compound  symmetry  method  volume [A^3/atom]  lab value
CsBi2CuS4 (cesium bismuth copper sulfide)  No. 36  r²SCAN+rVV10  25.9  volume = 26.35 Å³/atom (diffraction)
NbWC (niobium tungsten carbide)  No. 31  DFT (PBEsol)  12.9  -
Sn4S2SeTe  No. 6  PET-OMAD-S (machine-learned potential)  26.2  -
RuVN2 (ruthenium vanadium nitride)  No. 187  rVV10  9.6  -
La2SnS4 (lanthanum tin sulfide)  No. 122  r²SCAN+rVV10  23.8  -
TaCo2IrH (tantalum cobalt iridium hydride)  No. 123  DFT (r2SCAN)  10.7  -
BeZn3S3Se  No. 160  PET-MAD-S 1.6 (machine-learned potential)  19.0  -
Bi3IrI2  C2/m  r²SCAN+rVV10  32.4  -
LiAgAl2S4 (lithium silver aluminum sulfide)  No. 82  r²SCAN+rVV10  20.3  -
Fe6CdGe6 (iron cadmium germanide)  No. 191  DFT (r2SCAN)  14.2  -
Sr2As2O3Se2  No. 5  DFT (r2SCAN)  22.2  -
BeTa2 intermetallic  No. 140  PET-OMAD-S (machine-learned potential)  14.5  -